DFT results

CsRbLi2Cl4 (P4mm); r²SCAN+rVV10; density ρ: 2.93 g cm⁻³; signed distance to the hull of all other phases (positive above): 7 meV per atom; atomization energy per atom: 3.48 eV per atom
hexagonal diamond Si, uniaxially strained by +1.6% along [0001]; GGA-PBEsol; CBM effective mass: 0.27 m₀ [observed: unstrained Si (Fd-3m): electron mass = 0.26 mₑ (a conductivity mass)]
K4Ca(CN2)3 (Im-3m); r²SCAN+U, at the excited state's structure; Eu(II) 5d level depth ΔE below the host CB edge: 0.98 eV
Rb2NiPdF6 (No. 225); r²SCAN+U; density ρ: 5.10 g cm⁻³; signed distance to the hull of all other phases (positive above): -6 meV per atom
CuPN2 (No. 166); r2SCAN meta-GGA; density ρ: 5.66 g cm⁻³; signed distance to the hull of all other phases (positive above): 183 meV per atom
CaCu5 (No. 191); DFT-LDA; average DOS within approximately ±0.2 eV of the Fermi level: 0.437 states/eV per atom
Ca2SiO4 (No. 227); r2SCAN meta-GGA; density ρ: 3.38 g cm⁻³; signed distance to the hull of all other phases (positive above): 231 meV per atom; atomization energy per atom: 5.98 eV per atom [observed: Ca2SiO4 (phase not stated): density = 2.97 g/cm³ (293 K, approximate)]
CsPbBr2Cl (No. 62); HSE06 hybrid DFT; calculated Eg (direct): 2.77 eV [observed: CsPbBr2Cl (alloy, Pnma): band gap = 2.59 eV]
Ag3CuS2 (I41/a); r2SCAN meta-GGA; magnetic moment: 0.00 μB/atom
ZnO, uniaxially strained by +1.5% along [0001]; PBEsol on HSE06 bands + SOC; electron mobility (directional average, 300 K): 312.8 cm²/(V s); μn (∥ stress, 300 K): 284.3 cm²/(V s); mean transverse electron mobility (⊥ to the loading axis, 300 K): 327.1 cm²/(V s) [observed: unstrained ZnO (wurtzite, P63mc): electron mobility = 200 cm²/(V s) (bulk)]
Cu2SiS3 (No. 44); r²SCAN, from the elastic constants; longitudinal elastic wave velocity of the polycrystalline aggregate: 5.92 km s⁻¹; vt (polycrystal): 3.10 km s⁻¹; elastic Debye temperature: 394 K
YInN2 (P3m1); GGA-PBE; calculated band gap Eg: 0.60 eV
LiTl(CO3)2 (No. 148); HSE06 hybrid DFT; calculated Eg (direct): 4.36 eV
HgF2 (No. 62); HSE06 hybrid DFT; calculated Eg (direct): 2.68 eV
K3Au3Sb2 (No. 166); HSE06 hybrid DFT; calculated Eg (direct): 1.42 eV
ZrTi2S6 (No. 12); r²SCAN+rVV10; min. optical phonon freq.: 24 cm^-1; highest Γ-point phonon frequency including LO–TO splitting: 387 cm^-1
YMn3Al4O12 (Im-3); r2SCAN meta-GGA; max. atomic moment: 3.28 μB; spontaneous magnetization: 0.00 T; energetic preference for ferromagnetism over the lowest-lying alternative ordering: -18 meV per magnetic atom
BaCuBr3 (No. 9); r²SCAN+rVV10; static dielectric constant κ: 8.0
Bi2MnFeO6 (No. 7); r²SCAN+U+rVV10; max. atomic moment: 3.88 μB; spontaneous magnetization: 0.00 T; energetic preference for ferromagnetism over the lowest-lying alternative ordering: -60 meV per magnetic atom
CuBeBr3 (No. 136); r²SCAN+rVV10; magnetic moment: 0.00 μB/atom
AgSrTeF (No. 129); r²SCAN+rVV10; calculated Kane parameter Ep for the transition across the lowest direct bandgap: 3.52 eV
fcc Li, ε_biax = +3.6% in the (110) plane; GGA-PBEsol; cell volume per atom: 21.1 Å³/atom [observed: unstrained Li (Fm-3m): volume = 21.35 Å³/atom (diffraction)]
Rb3KBr4 (No. 221); GGA-PBE; cell volume per atom: 41.9 Å³/atom
TiWC2 (No. 187); r2SCAN meta-GGA; calculated band gap Eg: 0.00 eV
Sn2CGe (P3m1); PBE+D3(BJ) (remark: doubtful: it includes the strain energy of another functional's geometry); E_form: 0.61 eV per atom
K3Eu2TaO6 (C2/m); r2SCAN meta-GGA; E_form: -2.62 eV per atom
rutile GeO2; CHGNet 0.3.0 (machine-learned potential); lowest optical-branch frequency at the BZ center (negative for an imaginary mode): 148.0 cm^-1
MgBe2N2 (No. 164); r2SCAN meta-GGA (remark: without LO-TO splitting); highest Γ-point phonon frequency: 812 cm^-1
Ta7Co4B7Te2 (Cm); r²SCAN+rVV10; E_form: -0.51 eV per atom
LaCl3 (No. 221); r²SCAN+rVV10; magnetic moment: 0.00 μB/atom
γ-Mg2SiO4, uniaxially strained by +1.6% along [001]; GGA-PBEsol; CBM effective mass: 0.38 m₀
HgBr (No. 139); r²SCAN+D4; electron DOS mass: 0.83 m₀; smallest vertical gap to the next band up among states near the conduction band edge: 4.02 eV; minimum directional electron effective mass: 0.17 m₀; maximum directional electron effective mass: 0.94 m₀; energy separation to the next conduction band at the CBM: 4.73 eV; valence-band DOS effective mass: 4.41 m₀